Calculated properties

With HSE06 + spin-orbit coupling, we obtain for Cu2HgSiS4 (Pmn21) a σ_a/τ (undoped, 900 K) of 0.00033 ×10¹⁸ per Ω m s, an intrinsic b-axis conductivity per unit relaxation time (σ_b/τ) at T = 900 K of 0.00015 ×10¹⁸ per Ω m s and an intrinsic c-axis conductivity normalised by the relaxation time τ at 900 K of 0.00024 ×10¹⁸ per Ω m s.

Calculations on interstitial Si in wollastonite (CaSiO3) (P-1) with HSE06 hybrid DFT yield an ε(4+/2+) − E_v of 2.54 eV, an E_c − ε(4+/2+) of 4.13 eV, an ε(2+/+) − E_v of 4.61 eV, an E_c − ε(2+/+) of 2.06 eV, an ε(−/2−) − E_v of 5.74 eV and an E_c − ε(−/2−) of 0.93 eV.

Calculations on YTiSbO6 (P-31c) with r2SCAN meta-GGA yield a total (electronic + ionic) dielectric constant of 20.

Calculations on YRu2Si2 (I4/mmm) with r2SCAN meta-GGA yield a N_4d(E_F) of Y in states/(eV·Y atom) of 0.54, a N_4d(E_F) of Ru in states/(eV·Ru atom) of 0.48 and a N_3p(E_F) of Si in states/(eV·Si atom) of 0.17.

Calculations on cubic intermetallic MgHfCoRh (F-43m) with r2SCAN meta-GGA yield an interband ε_2 at 0.5 eV of 40, an interband ε_2 at 0.75 eV of 29, an interband ε_2 at 1 eV of 22, an interband ε_2 at 1.25 eV of 21, an interband ε_2 at 1.5 eV of 22 and an interband ε_2 at 2 eV of 20.

Calculations on hexagonal intermetallic Ni2TaSn (P6_3/mmc) with r2SCAN meta-GGA yield a V/N of 15 Å3/atom.

With DFT (PBEsol), we obtain for rhombohedral In5N2P2As (R3m) a near-Fermi-level density of states (DOS, window half-width ≈ 0.2 eV) of 0.086 states/eV per atom.

Calculations on monoclinic rubidium cobalt scandium chloride RbCo2ScCl8 (C2/m) with r2SCAN+U+rVV10 shifted to the HSE06 gap yield a long-wavelength refractive index of 1.75, a high-frequency relative permittivity of 3.05, a refractive index at 589 nm of 1.78, a birefringence in the long-wavelength limit of 0.035, an optical birefringence at 589 nm of 0.039 and an Abbe number of 29.

With DFT (PBEsol), we obtain for tetragonal intermetallic IrPt2Pd (P4/mmm) (remark: without LO-TO splitting) a top zone-centre optical mode of 204 cm⁻¹.

Measurements on Bi5O7I (Ibca) find a volume of 19.24 Å³/atom (diffraction). With r2SCAN+D4, we obtain for alpha-Bi5O7I a V/N of 19 Å3/atom.

Calculations on monoclinic strontium yttrium tantalum oxide Sr2YTaO6 (C2/m) with r2SCAN shifted to the HSE06 gap yield a long-wavelength refractive index of 1.95, a high-frequency relative permittivity of 3.82, a refractive index at 589 nm of 1.99, a birefringence in the long-wavelength limit of 0.019, an optical birefringence at 589 nm of 0.020 and an Abbe number of 39.

Calculations on tetragonal KAg2AsO4 (I-42m) with r2SCAN meta-GGA yield an E_hull of 0.0 meV atom⁻¹, a cohesive energy per atom of 3.75 eV/atom and a mass per unit volume of 5.35 g cm⁻³.

With r2SCAN meta-GGA, we obtain for rhombohedral barium iridium niobium oxide Ba4Ir3NbO12 (R-3m) (absolute temperature 300 K) a cutoff frequency for 50% of the phonon heat transport in 100 nm grains of 73 cm⁻¹ and a cutoff frequency for 90% of the phonon heat transport in 100 nm grains of 259 cm⁻¹.

Calculations on hexagonal intermetallic LaPt4Cu (P-6m2) with r2SCAN meta-GGA yield a NN Pt–Cu separation of 2.64 angstrom, a nearest-neighbour spacing d(Pt–Pt) of 2.66 angstrom and a NN La–Pt separation of 3.12 angstrom.

With r2SCAN+rVV10, we obtain for monoclinic copper tin bromide CuSnBr3 (C2/m) an E_hull of 47 meV atom⁻¹, a cohesive energy per atom of 3.00 eV/atom, a mass per unit volume of 4.96 g cm⁻³ and a formation enthalpy with spin-orbit coupling of -0.585 eV/atom.

With r2SCAN meta-GGA, we obtain for monoclinic intermetallic Ba4RhAg (C2/c) a N_5d(E_F) of Ba in states/(eV·Ba atom) of 0.31, a N_4d(E_F) of Rh in states/(eV·Rh atom) of 0.073 and a N_4d(E_F) of Ag in states/(eV·Ag atom) of 0.008.

With r2SCAN+rVV10, we obtain for tetragonal cesium rubidium rhenium oxide CsRbReO4 (I-4) a Néel point of 2.1 K, a magnetic transition temperature (MFA) of 5.2 K, a Curie–Weiss θ of -3.0 K, a width of the magnon spectrum of 3.2 meV and a spin-wave velocity v_sw (maximum) of 1.9 km s⁻¹.

Calculations on tetragonal intermetallic PdGaAl4 (I4_1/amd) with r2SCAN meta-GGA yield a Pd 4d orbital occupancy per atom of 9.3, a DOS-weighted average of E − E_F over occupied Pd 4d states of -4.75 eV, a Ga 4s orbital occupancy per atom of 1.0, a DOS-weighted average of E − E_F over occupied Ga 4s states of -7.49 eV, a Ga 4p orbital occupancy per atom of 2.6 and a DOS-weighted average of E − E_F over occupied Ga 4p states of -3.83 eV.

With r2SCAN+rVV10, we obtain for non-crystalline In-Sn-Zn-O (cation ratio In:Sn:Zn = 38:35:27) (remark: a learned potential made the glass) a dens. of 6.53 g cm⁻³.

With r2SCAN meta-GGA, we obtain for monoclinic copper zinc scandium selenide CuZnScSe3 (Cm) (at the lattice parameters of CuZnGaSe3) a wavenumber of the lowest-lying optical phonon at the Brillouin zone centre (negative if imaginary) of 25.42 cm⁻¹.

With r2SCAN+U+rVV10, we obtain for CsCuCo2Cl6 (C2/c) a modulus of the copper nuclear quadrupole coupling e²Qq/h of 19.1 MHz, a Cu NQR frequency ν_NQR (highest line) of 9.53 MHz, a Co-site V_zz of 2.96 ×10²¹ V/m², a η_Q(Co) of 0.84, a modulus of the cobalt nuclear quadrupole coupling e²Qq/h of 30.0 MHz and a Co NQR frequency ν_NQR (highest line) of 5.95 MHz.

With r2SCAN meta-GGA, we obtain for tetragonal lithium thallium tantalum sulfide Li2TlTaS4 (I-42m) an E_hull of 34 meV atom⁻¹, a cohesive energy per atom of 4.29 eV/atom, a mass per unit volume of 4.58 g cm⁻³ and a formation enthalpy with spin-orbit coupling of -1.143 eV/atom.

With PET-OMAD-S+D3(BJ) (machine-learned potential), we obtain for 87R-SiC (R3m) (+0.8% biaxial strain in the (0001) plane) a ΔE vs. the undeformed cell of 2.376 meV atom⁻¹ and an avg. in-plane stress (+ = tension) of 4.584 GPa.

With r2SCAN meta-GGA, we obtain for orthorhombic intermetallic Fe3Ni3Rh2 (Pmmm) a g(E_F) of 0.65 per eV per atom.